Computed values

Ca2Pd2Zn [Immm, No. 71]
functional: r2SCAN meta-GGA
theoretical energy band gap: 0.0 eV

Fm-3m SrTe(100) on P-6m2 GaSe(0001)
functional: r2SCAN+rVV10
work of separation: 0.249 J/m²
shortest nearest-neighbour distance across the interface: 3.81 Å
interface dipole potential step ΔV: -0.0101 eV

Sr2PbO4-type manganese orthogermanate, temperature: 300 K
functional: r2SCAN+U
cubic-to-harmonic force ratio in percent at classical thermal displacements: 14
100 × τ_4ph⁻¹/τ_total⁻¹ for heat-carrying modes: 5
percentage of κ_lat carried by phonon coherences: 6

LaMg2Zn2 [C2/m]
functional: DFT (PBEsol)
crystal density: 4.619 g/cm^3
mean distance to the closest neighbouring atom: 2.712 Å
a: 11.45 Å
b-axis length: 3.877 Å
unit-cell parameter c: 5.306 Å
lattice angle β of the conventional cell: 103.7 deg

Ti4SbN2S [P-6m2]
functional: MACE-MPA-0 (machine-learned potential)
cell volume per atom: 13 Å³/atom

CaLaCrTaO6 [Pc, No. 7]
functional: r2SCAN+U and HSE06
highest polar longitudinal optical phonon frequency: 762 cm⁻¹

SrY2O4 [Pnma]
functional: r2SCAN meta-GGA
stiffness matrix element C11: 173 GPa
stiffness matrix element C12: 72.7 GPa
stiffness matrix element C13: 60.9 GPa
stiffness matrix element C22: 280 GPa
stiffness matrix element C23: 86.8 GPa
stiffness matrix element C33: 228 GPa

Na2Ni(CO3)(PO4) [P1]
functional: r2SCAN+U
Ni-3d N(E_F) per eV per Ni atom: 0.38
C-2p N(E_F) per eV per C atom: 0.001
P-3p N(E_F) per eV per P atom: 0.007
O-2p N(E_F) per eV per O atom: 0.19

WRe2C2(20-21) surface [P6_3/mmc, No. 194]
functional: r2SCAN meta-GGA
γ_surf: 3.8 J/m²

Si2GeC3 [Cm, No. 8], (100) biaxial strain, ε = -0.8%
functional: r2SCAN meta-GGA
remark: doubtful
CBM effective mass: 0.41 m₀

Y3Ni3Sb4 [I-43d, No. 220]
functional: r2SCAN+rVV10
compression modulus: 91 GPa

La3Ir0.25Sb0.75O7 [Cmcm, No. 63], random solid solution
functional: r2SCAN meta-GGA
ΔE_f: -3.1 eV atom⁻¹

CaFeIrC2 [Cm]
functional: r2SCAN meta-GGA
stiffness matrix element C11: 160 GPa
stiffness matrix element C12: 58.8 GPa
stiffness matrix element C13: 44.6 GPa
stiffness matrix element C22: 304 GPa
stiffness matrix element C23: 140 GPa
stiffness matrix element C33: 123 GPa

V3Mn2Rh [P4/mmm, No. 123]
functional: r2SCAN meta-GGA
elastic shear modulus: 80.7 GPa
Young's modulus (Y): 196 GPa
Poisson coefficient: 0.21
crystal density: 7.49 g/cm^3
inverse volume compressibility: 115 GPa
elastic anisotropy (universal index): 0.23

chalcopyrite zinc tin phosphide [I-42d, No. 122]
functional: r2SCAN meta-GGA
remark: signs depend on the cell's orientation
piezoelectric stress coefficient e14: -0.03 C m⁻²
piezoelectric stress coefficient e36: -0.01 C m⁻²

ZrAgZn [P-62m]
functional: DFT (PBEsol)
electronic density of states near the Fermi level (within about 0.2 eV): 0.813 states/eV per atom

Hf2N2Se [P63/mmc], Se vacancy, in the growth that favours it most
functional: r2SCAN with HSE06 band edges
remark: further charges may be stable
formation energy ΔE_f with the Fermi level at the center of the bandgap: 0.92 eV

Ca4ZnO5 [I4, No. 79]
functional: r2SCAN meta-GGA
remark: doubtful
hole effective mass (harmonic mean over directions): 2.436 m₀

AgCu2CoF8 [P1, No. 1]
functional: r2SCAN+U+rVV10
stiffness matrix element C11: 139 GPa
stiffness matrix element C12: 55.7 GPa
stiffness matrix element C13: 56.5 GPa
stiffness matrix element C22: 111 GPa
stiffness matrix element C23: 44.6 GPa
stiffness matrix element C33: 109 GPa

La3Ni2In3 [C2/m, No. 12]
functional: r2SCAN meta-GGA
compression modulus: 60 GPa

LiBrO4·H2O(10-1) surface [C2/c, No. 15], terminated by O over BrO2H
functional: r2SCAN meta-GGA
γ_surf: 0.2 J/m²

Cu2ZnSiTe2S2 [C2, No. 5], p-type transport
functional: HSE06 with spin–orbit coupling
highest power factor normalised by the relaxation time at room temperature with a Seebeck coefficient of magnitude no less than 100 microvolts per K: 10 ×10¹⁰ W/(m K² s)

Bi2MnInO6 [P1, No. 1]
functional: r2SCAN+U
spontaneous polarization P_s: 96.3 μC/cm2
upper bound on the polarization switching barrier: 133 meV per atom

zinc blende beryllium selenide, using the r²SCAN-relaxed structure
functional: mTASK
theoretical energy band gap: 4.3 eV
experiment: band gap = 4.3 eV (adamantine, 300 K)

β-silicon carbide, B incorporated on the Si sublattice neighboring a C vacancy
functional: HSE06 hybrid DFT
μ_spin(q = +1): 0 Bohr magnetons

C10H5BrF6O3S [P-1, No. 2]
functional: r2SCAN+rVV10
avg. Bader charge (C): 0.42 e
avg. Bader charge (H): 0.09 e
avg. Bader charge (O): -1.30 e
avg. Bader charge (S): 3.27 e
avg. Bader charge (Br): -0.06 e
avg. Bader charge (F): -0.67 e

Fe3Co4Al [P4/mmm, No. 123], neutral Co vacancy, Co-rich chemical potentials
functional: r2SCAN meta-GGA
formation energy without structural relaxation: 2.20 eV
net magnetic moment change Δμ: -2.8 Bohr magnetons

Cs2LiRuCl6 [P-3m1, No. 164]
functional: r2SCAN+rVV10
electron mass m* in the basal (ab) plane: 8.0 m₀

Mg3BN3 [P4/mmm], +3% biaxial strain in the (001) plane
functional: PET-OMat-S (machine-learned potential)
cell volume per atom: 11 Å³/atom
experiment: unstrained Mg3BN3 (P63/mmc): volume = 12.46 Å³/atom (diffraction)

ZrNiGe2 [P4/nmm, No. 129]
functional: MACE-MPA-0 (machine-learned potential)
cell volume per atom: 16 Å³/atom

Y2NiAu3 [Pmm2, No. 25]
functional: r2SCAN meta-GGA
theoretical E_g (with SOC): 0.00 eV

Ta2MnRu3 [P4/mmm]
functional: r2SCAN meta-GGA
Ta-5d N(E_F) per eV per Ta atom: 0.27
Mn-3d N(E_F) per eV per Mn atom: 0.15
Ru-4d N(E_F) per eV per Ru atom: 0.30